Calculated properties

When rock-salt europium sulfide is calculated with r2SCAN+rVV10, the bulk modulus is 57 GPa. In experiments on it, the bulk modulus is 61.5 GPa (NaCl-type (B1), X-ray diffraction under pressure).